Calculated properties

crystal & symmetry & system & experimental value & method & remark & result \\
\hline
tetragonal CaWO$_{4}$ & - & - & - & GLLB-SC & - & effective mass of electrons 4.97 m0 \\
20 nm film of Ga$_{17}$In$_{19}$N$_{36}$ doped with cadmium & - & - & - & VASP (HSE06 on PBE+U geometries) & - & log10(τ$_{SRH}$) -5.11 s \\
AgSb2Se3Cl & C2/m & - & - & r2SCAN+rVV10 & - & V/N 26 A^3/atom \\
rhombohedral Bi$_{2}$Sn$_{3}$I$_{6}$ & R$\bar{3}$m & - & - & r2SCAN+rVV10 & - & net spin moment 0.0 μB per atom \\
aluminum-doped 4H-SiC with a doping concentration of 10^18.6 cm⁻³, grown at 2200 °C, an anion share of 1 and a hydrogen pressure of 10^−1 bar & - & - & - & VASP (PBEsol) & hydrogen from H2 or its compound with the anion, whichever gives it the lower chemical potential & log₁₀ of the free-hole density n$_{h}$ in cm⁻³ 17.91; log10 of the compensating charge density in e/cm³ 15.01; supersaturation Δμ -1.53 eV \\
tetragonal Ti$_{2}$ZrC$_{3}$ & I4/mmm & - & - & PET-OMAD-S (machine-learned potential) & - & Voigt–Reuss–Hill shear modulus 156.8 GPa; aggregate Young's modulus Y (VRH) 385.1 GPa; elastic tensor component C$_{11}$ 439.1 GPa; elastic tensor component C$_{12}$ 169.9 GPa; elastic tensor component C$_{13}$ 96.05 GPa; elastic tensor component C$_{33}$ 523.5 GPa \\
rhombohedral MgZr$_{5}$V$_{4}$F$_{30}$ & R$\bar{3}$ & - & - & r2SCAN+U & - & V/N 16 A^3/atom \\
tetragonal Al$_{2}$AsSb & P$\bar{4}$m2 & biaxial ε$_{∥}$ = +2%, (001) plane & - & HSE03 & - & computed band gap 1.1 eV \\
SrLaGaO4 & I4mm & +1.5% biaxial strain in the (110) plane, other dimensions held & - & PBE+D3 & - & effective mass of electrons 0.73 m0 \\
rhombohedral NaCdCl$_{3}$ & R$\bar{3}$ & - & - & r2SCAN+rVV10 & - & V/N 24 A^3/atom \\
wurtzite LiCl & - & - & LiCl (rocksalt, Fm-3m): bulk modulus = 29.8 GPa (298 K, isothermal, from compiled compressibilities) & r²SCAN & - & bulk modulus B$_{0}$ 26 GPa \\
orthorhombic RbGaGe$_{2}$O$_{6}$ & C222$_{1}$ & - & - & r²SCAN & - & ΔH$_{f}$ -1.9 eV per atom \\
orthorhombic TiOsS$_{2}$I$_{2}$ & Imm2 & - & - & r2SCAN+rVV10 & - & V/N 24 A^3/atom \\
tetragonal Ge$_{9}$Si & I$\bar{4}$m2 & - & - & Tersoff (force field) & - & V/N 22 A^3/atom \\
tetragonal RbKLuTaO$_{5}$ & P4/nmm & - & - & r²SCAN & - & crystal density 6.48 g/cc; cohesive energy (E$_{coh}$) 6.00 eV per atom \\
orthorhombic Cs$_{4}$CoS$_{2}$I$_{2}$ & Immm & double counting: following, kelvin: 600 & - & PBEsol+DMFT at 600 K & - & share of the density of states projected onto magnetic ions at the poorer gap edge in dynamical mean-field theory (0 if there is no gap or a wide band sets it) 55 % \\
orthorhombic MnTeO$_{3}$ & Pnma & - & - & r2SCAN+U & - & maximum altermagnetic splitting ΔE$_{max}$ 0.21 eV; average altermagnetic spin splitting 0.020 eV; energy by which the lowest altermagnetic ordering is favored over its best non-AM competitor 2.8 meV per magnetic atom \\
cubic YAl$_{2}$ & Fd$\bar{3}$m & - & - & PET-OMAD-S (machine-learned potential) & without LO-TO splitting & highest Γ-point phonon frequency 384 1/cm \\
monoclinic Rb$_{2}$MoO$_{4}$ & - & - & formation enthalpy = -1493.7 kJ/mol & r²SCAN & - & ΔH$_{f}$ -2.3 eV per atom \\
tetragonal NbP & I4$_{1}$md & under an applied pressure of 6 GPa & NbP (I41md) at ambient pressure: highest zone-centre phonon = 391 cm⁻¹ (single crystal, Raman at room temperature) & GGA-PBEsol & without LO-TO splitting & highest Γ-point phonon frequency 404 1/cm \\
hcp Sc & P63/mmc & - & band gap = 0 eV (a metal, no gap) & WC & - & computed band gap 0.0 eV \\
cubic Li$_{3}$Cu & Pm$\bar{3}$m & - & - & r²SCAN & doubtful: it includes the strain energy of another functional's geometry & enthalpy of mixing ΔH$_{mix}$ with respect to pure Fm$\bar{3}$m lithium and Fm$\bar{3}$m copper 77.64 meV/atom \\
tetragonal Rb$_{2}$PdH$_{4}$ & P4$_{2}$/mnm & - & - & HSE & - & net spin moment 0.0 μB per atom \\
monoclinic W$_{4}$MoN$_{5}$ & Cm & under uniaxial strain of +1% in the [100] direction & - & GGA-PBE & - & V/N 10 A^3/atom \\
gamma′-V$_{2}$O$_{5}$ & Pnma & - & V2O5 (Pmmn): volume = 12.65 Å³/atom (diffraction) & r2SCAN+rVV10 & - & V/N 13 A^3/atom \\
delafossite CuAlO$_{2}$ & R$\bar{3}$m & - & - & GGA-PBEsol & - & elastic tensor component C$_{33}$ 580.8 GPa; elastic tensor component C$_{44}$ 37.95 GPa; Poisson's ratio ν$_{H}$ in the Hill approximation 0.304; polycrystalline longitudinal sound velocity 7.547 km s⁻¹; polycrystalline transverse sound velocity 4.007 km s⁻¹; Debye temperature from elastic constants 620.3 K \\
Cs2CuFe(CN)6 & Fm-3m & - & - & r2SCAN+rVV10 & - & site magnetic moment (max.) 0.75 Bohr magnetons; saturation magnetisation μ_0M_s 0.04 T; abs((N_↑ − N_↓)/(N_↑ + N_↓)) at E$_{F}$ 100 %; magnetic energy difference ΔE = E$_{other}$ − E$_{FM}$ (lowest-energy other order) 2 meV per magnetic atom \\
rhombohedral Ba$_{2}$SnWO$_{6}$ & R3 & - & - & r2SCANh & - & computed minimum direct band gap 2.94 eV; crystal density 6.61 g/cc; formation energy ΔE$_{cp}$ relative to the most competing phases 156 meV/atom \\
half-Heusler NbRuSb & F-43m & - & - & r²SCAN & - & lowest optical phonon frequency at Γ (imaginary shown as negative) 187.3 1/cm \\
trigonal Rb$_{6}$Na$_{2}$Sb$_{2}$S$_{9}$ & P$\bar{3}$m1 & - & - & DD-r2SCANH with spin-orbit coupling & - & computed band gap 3.5 eV \\
stishovite (SiO$_{2}$) & - & under uniaxial strain of -2.4% in the [110] direction & unstrained SiO2 (P42/mnm): volume = 7.77 Å³/atom (diffraction) & GGA-PBEsol & - & V/N 8 A^3/atom \\
orthorhombic Ta$_{3}$PdH$_{3}$ & Pmma & - & - & GGA-PBE & - & V/N 11 A^3/atom \\